First-principles data

compound; symmetry; case; method; remark; result; experimental value
CaPt3Si; I4mm; -; DFT (PBEsol); -; "lowest zone-center optical phonon frequency (negative if imaginary) 99.76 1/cm; phonon-limited in-plane resistivity ρab at 300 K 18.72 μΩ-cm; phonon-induced electrical resistivity in the c direction at 300 K 15.97 μΩ-cm; electron-phonon coupling constant λ 0.162; mean free path of electrons at 300 K 17.93 nm"; -
tetragonal Sr-Y-Zn compound Sr4YZn5; P4/mmm, tetragonal; -; r2SCAN meta-GGA; -; "unscreened Drude plasma frequency ħω_p 4.23 eV; smallest principal value of unscreened ħω_p 3.37 eV; lowest volume plasmon energy Ep 10.83 eV; plasmonic quality factor −ε1/ε2 at 633 nm 0.46; solar absorptance αs (opaque) 35 %; visible light transmission (VLT) through a 10 nm film 37 %"; -
orthorhombic magnesium heptaboride; Cmmm, orthorhombic; -; r2SCAN+rVV10; -; V/N 8.4 A^3/atom; MgB7 (Imma): volume = 7.95 Å³/atom (293 K, diffraction)
monoclinic Nb-Au compound Nb4Au; C2/m, monoclinic; -; r2SCAN meta-GGA; -; lowest zone-center optical phonon frequency (negative if imaginary) 60.17 1/cm; -
orthorhombic magnesium cadmium zinc telluride (MgCdZn2Te4); Amm2, orthorhombic; -; r2SCAN meta-GGA; -; V/N 31.5 A^3/atom; -
tetragonal cobalt silicide (Co8Si); I4/mmm, tetragonal; -; r2SCAN meta-GGA; -; "site magnetic moment (max.) 1.85 μ_B; μ_0M_s 1.65 T; abs((N_↑ − N_↓)/(N_↑ + N_↓)) at EF 50 %; FM stabilisation energy against the most favourable competing order 130 meV per magnetic atom"; -
marcasite FeS2; Pnnm; Fe vacancy; r2SCAN with HSE06 band edges; further charges may be stable; "ZPL position for hole capture by a center of charge -2 1.15 eV; reorganization energy for hole capture by the q = -2 defect 0.09 eV; emission maximum assuming radiative hole capture by a center of charge -2 1.07 eV; FWHM at 300 K of the luminescence from hole capture by a centre of charge -2 0.16 eV"; -
cubic silver aluminum sulfide (AgAl5S8); F-43m, cubic; -; r2SCAN meta-GGA; -; V/N 18.5 A^3/atom; -
HgPu2O2; I4/mmm; -; r2SCAN meta-GGA; -; ρλ along the worst axis 88.6 ×10⁻¹⁶ Ω m²; -
tetragonal strontium lanthanum titanium oxide (SrLaTi2O6); I-42m, tetragonal; -; r2SCAN+U; -; "La NQCC (absolute value) 56.7 MHz; highest-frequency La NQR line 12.2 MHz; principal EFG component Vzz at the Ti site -0.61 ×10²¹ V/m²; asymmetry parameter η of the Ti EFG tensor 0.00; Ti NQCC (absolute value) 3.63 MHz; highest-frequency Ti NQR line 0.779 MHz"; -
Pm-3m HoMg(111) on R-3c Al2O3(0001); -; -; r2SCAN+rVV10 with HSE06 band edges; "this method failed a lab check: a barrier's change between two metals on one substrate; 4f levels left out"; "ΦBn 2.66 eV; ΦBp 5.53 eV"; -
rhombohedral W2InLaBa3O12; R3m, rhombohedral; -; r2SCAN meta-GGA; -; "principal EFG component Vzz at the La site -4.78 ×10²¹ V/m²; asymmetry parameter η of the La EFG tensor 0.00; La NQCC (absolute value) 23.8 MHz; highest-frequency La NQR line 5.10 MHz; principal EFG component Vzz at the In site -0.98 ×10²¹ V/m²; asymmetry parameter η of the In EFG tensor 0.00"; -
monoclinic scandium indium sulfide (Sc3InS6); C2, monoclinic; -; r2SCAN meta-GGA; -; heat of formation -1.81 eV atom⁻¹; -
monoclinic potassium sodium thorium oxide (K3NaTh2O6); C2/c, monoclinic; Th-on-Na antisite (ThNa), under the most favorable growth conditions for the defect; r2SCAN with HSE06 band edges; -; "formation energy at the VBM for charge state +3 -7.39 eV; formation energy at the VBM for charge state +2 -3.19 eV; formation energy at the VBM for charge state +1 1.44 eV; formation energy at the VBM for charge state 0 6.19 eV; formation energy at the VBM for charge state -1 11.41 eV; formation energy at the VBM for charge state -2 16.98 eV"; -
LiPdBi; P63/mmc; -; r2SCAN+rVV10; -; heat of formation -0.43 eV atom⁻¹; -
hexagonal Sr-Pd-Pt compound SrPdPt4; P-6m2, hexagonal; -; r2SCAN meta-GGA; -; bulk modulus B 167 GPa; -
rhombohedral Y-Ti-Zn compound YTi2Zn9; R-3m, rhombohedral; -; r2SCAN meta-GGA; -; "Y atomic magnetic moment μ(Y) 0.05 μ_B; Ti atomic magnetic moment μ(Ti) 1.07 μ_B"; -
rock-salt scandium monoselenide; Fm-3m, cubic; neutral Se vacancy (VSe), Se-rich growth conditions; r2SCAN meta-GGA; -; "defect formation energy (no ionic relaxation) 4.17 eV; ΔM_net 0.0 μ_B"; -
orthorhombic CuLuBaSe2S; Cmcm, orthorhombic; -; r2SCAN meta-GGA; -; heat of formation -1.86 eV atom⁻¹; -
monoclinic ordered Sr3As1.5P0.5; Cm, monoclinic; -; r2SCAN meta-GGA; -; directionally averaged hole effective mass (harmonic mean) 0.377 m_e; -
TaRu5Si4; P4/mmm; +0.75% biaxial strain in the (110) plane; DFT (PBEsol); without LO-TO splitting; ω_max(Γ) 451 1/cm; -
monoclinic mercury indium telluride (HgIn4Te3); P2/c, monoclinic; -; r2SCAN+rVV10; -; "Te rms displacement from equilibrium along a, ⟨u_a²⟩^(1/2), at 298 K 0.131 Å; r.m.s. amplitude of vibration of tellurium parallel to the b axis at 298 K 0.130 Å; rms vibrational amplitude of tellurium in the c direction at 298 K 0.127 Å"; -
trigonal sodium calcium lanthanum hydride (NaCaLaH6); P3, trigonal; -; r2SCAN meta-GGA; -; calculated Eg (direct) 3.85 eV; -
CrAsSe; P213; -; r2SCAN meta-GGA; -; "ratio of bulk to shear moduli (K/G) 1.47; vl 5.35 km s⁻¹; shear sound velocity 3.20 km s⁻¹; Debye sound velocity vD 3.54 km s⁻¹; θ_Debye 394 K; κL,min 0.91 W/(m·K)"; -
monoclinic ordered GeTe0.75S0.25; Pc, monoclinic; -; r2SCAN+rVV10; -; bulk modulus B 32 GPa; -
tetragonal ordered Hf2In2.5Al0.5; P4/m, tetragonal; -; r2SCAN meta-GGA; -; "Drude plasma energy ħΩ_p 3.70 eV; root mean square (RMS) electron velocity on the Fermi surface 4.90 ×10⁵ m/s; product of electrical resistivity ρ and carrier mean free path λ 18.9 ×10⁻¹⁶ Ω m²; plasma frequency along the direction where it is lowest 3.08 eV; Drude plasma energy (maximum over directions) 3.97 eV; electrical resistivity times electron mean free path (ρ·λ) for transport along the best axis 17.7 ×10⁻¹⁶ Ω m²"; -
orthorhombic HgCsSbTe3; Cmc21, orthorhombic; antimony-121 Mössbauer spectra; r2SCAN+rVV10; -; "Sb isomer shift δ (vs. InSb) -6.46 mm/s; Mössbauer quadrupole coupling of antimony 1.03 mm/s; principal EFG component Vzz at the Sb site -2.35 ×10²¹ V/m²; asymmetry parameter η of the Sb EFG tensor 0.34"; -
tetragonal cadmium mercury zinc telluride (CdHg2ZnTe4); P-4m2, tetragonal; neutral Te self-interstitial (Te_i), calculated in a cell of 32 atoms; GW (G0W0 from r2SCAN); doubtful: the step to a band edge, which was taken from another method's bands, may not hold here; "calculated largest eigenvalue gap in the neighborhood of the Fermi level 0.654 eV; calculated E_LUMO − E_HOMO 0.654 eV"; -
orthorhombic C2ONSF; Pca21, orthorhombic; (103) surface plane; r2SCAN+D4; -; γ_surf 0.11 J m⁻²; -
Y4C3; I-43d; -; r2SCAN meta-GGA; signs depend on the cell's orientation; Pockels coefficient r41 -7.27 pm/V; -
LiLa2TaO6; P21/c; at 300 K; r2SCAN meta-GGA; -; "lattice heat conductivity 2.1 W/(m·K); isotopically pure lattice thermal conductivity 2.1 W/(m·K); lattice thermal conductivity at a grain size of 100 nm 1.8 W/(m·K); thermal diffusivity α (lattice only) 0.82 mm²/s; constant-volume volumetric heat capacity ρc_v 2.59 MJ/(m³ K); Cv-weighted anharmonic phonon linewidth as % of frequency 4.9"; -
cubic Ti-Ta-Mo compound TiTa2Mo; Fm-3m, cubic; -; EAM (force field); -; Debye characteristic temperature from elastic data 296.4 K; -